compound & space group & case & functional & remark & result & expt. \\
\hline
Ac$_2$O$_3$ (actinium oxide) & P-3m1 & 12 GPa & r²SCAN+rVV10 & - & volume 16.5 Å³ per atom & Ac2O3 (P-3m1) at ambient pressure: volume = 18.16 Å³/atom (diffraction) \\
NaMnAs (sodium manganese arsenide) & P4/nmm & - & rev-vdW-DF2+SOC & not the ground state & calculated band gap 0.00 eV & - \\
AgInZrTe$_4$ (silver indium zirconium telluride) & C2/m & - & r²SCAN+rVV10 & - & magnetic moment 0.00 μB per atom & - \\
NaLiHfF$_6$ (sodium lithium hafnium fluoride) & P-31c & - & r2SCAN & - & electrons per atom (filled shells, Hf 5d) 1.4; band centre from the valence band top (filled shells, Hf 5d) -2.12 eV; electrons per atom (filled shells, F 2p) 5.6; band centre from the valence band top (filled shells, F 2p) -1.04 eV & - \\
VTl$_2$F$_4$ (vanadium thallium fluoride) & I4/mmm & - & r2SCAN & - & density of states within about 0.2 eV of the Fermi level 0.166 states/eV per atom; spin polarisation near the Fermi level 81.32 %; largest spin moment on one atom 2.643 μB & - \\
ordered Ta$_{0.25}$Nb$_{0.75}$ & Cmcm & - & r2SCAN & - & electron-phonon coupling constant λ 1.361; electrons' mean free path at 300 K 2.279 nm & - \\
Mn2(SO4)3 & P-1 & - & r²SCAN+U+rVV10 & - & bulk modulus 54 GPa & - \\
ScMn2Al5 & I4/mmm & - & r2SCAN & - & shear modulus 82.9 GPa; Young's modulus 188 GPa; Poisson ratio 0.13; density 3.89 g/cm³; hydrostatic bulk modulus 85.3 GPa; universal anisotropy index 0.09 & - \\
NaAlSiO$_4$ & I-4 & keeping the AgAlSiO$_4$ lattice & HSE06+BSE & - & binding energy of the lowest direct exciton 1.266 eV; refractive index at 589 nm with excitons 1.571 & unstrained NaAlSiO4 (nepheline, P63): refractive index = 1.537 (at 589 nm) \\
BaSnTeO6 & P312 & - & r2SCAN & - & hole mass (in the ab plane) 6.6 m_e; hole mass (along c) 4.1 m_e & - \\
Cu6In & P3m1 & - & r2SCAN & - & magnetic moment 0.00 μB per atom & - \\
Ba$_3$Mg$_2$Cu$_2$P$_4$ (barium magnesium copper phosphide) & P-3m1 & mobile holes (h⁺) & r²SCAN + SOC & The undoped crystal's own electrons and holes change the coefficient by 10 μV/K or more up to 10¹⁸ per cm³ at 300 K, up to 10¹⁹ at 600 K and up to 10²⁰ at 900 K, and the second set's often at heavier doping and lower temperature too. Those values hang on the gap, and on giving electrons and holes the same relaxation time. r2SCAN usually makes a gap too narrow. HSE06 gives these bands a gap of 0.72 eV & highest power factor over relaxation time (with a coefficient of at least 100 microvolt per K, 900 K) 22 ×10¹⁰ W/(m K² s) & - \\
zinc-blende InP & - & point defect $\mathrm{Ru_{In}}$ & r²SCAN+rVV10 with HSE06 band edges & - & emission width at 300 K (hole capture at charge 0) 0.23 eV & - \\
intermetallic CaMg$_2$Bi$_2$ & P-3m1 & - & vdW-DF-cx & - & lattice constant a 4.746 Å; lattice constant c 7.602 Å & a = 4.733, c = 7.678 Å (CaAl2Si2 type, trigonal, 300 K, neutron powder diffraction) \\
Sr$_3$WO$_6$ (strontium tungsten oxide) & I4$_1$/a & - & r²SCAN+U & - & density 6.29 g/cm³; energy above competing phases -30 meV/atom & - \\
YMnCuAs$_2$ (yttrium manganese copper arsenide) & I-4m2 & - & MS1 & not the ground state & calculated band gap 0.00 eV & - \\
KFeInF$_6$ (potassium iron indium fluoride) & C2/c & - & r²SCAN+U & - & electron density of states mass 0.41 m_e; effective density of conduction states at 300 K 6.6e+18 per cm³; distance to the next conduction band of its spin 0.60 eV; distance to the conduction bottom of the other spin 0.13 eV; hole density of states mass 27 m_e; effective density of valence states at 300 K 3.6e+21 per cm³ & - \\
PdAs$_2$ (palladium arsenide) & Pnnm & - & r2SCAN & - & permittivity at 633 nm (ε1) 6.0; permittivity at 633 nm (ε2) 26 & - \\
Cs$_2$ZnGeCl$_6$ & Fm-3m & - & r²SCAN+rVV10 & - & energy above hull 34 meV/atom; cohesive energy 3.22 eV/atom; density 3.84 g/cm³ & - \\
Cu2ZnSnS4 & I-42m & Li on Zn's site, in the growth that favours it most & r²SCAN with HSE06 band edges & further charges may be stable & formation energy with Fermi level at valence band top (charge -1) 0.84 eV & - \\
TiGe$_3$ (titanium germanide) & I4/mmm & - & r2SCAN & - & formation energy 0.04 eV per atom & - \\
K$_2$O (potassium oxide) & P4/nmm & - & r2SCAN & - & volume 20.8 Å³ per atom & K2O (Fm-3m): volume = 22.22 Å³/atom (diffraction) \\
RbPuO$_4$ (rubidium plutonium oxide) & P2$_1$/c & - & r2SCAN & - & energy above hull 0.0 meV/atom; cohesive energy 4.97 eV/atom; density 6.42 g/cm³; formation energy with spin-orbit coupling -2.490 eV/atom & - \\
intermetallic Sc$_5$Ru$_4$Pd & P4/mmm & - & r2SCAN & - & reflectance (450 nm) 38 %; reflectance (550 nm) 42 %; reflectance (633 nm) 43 %; reflectance (650 nm) 44 % & - \\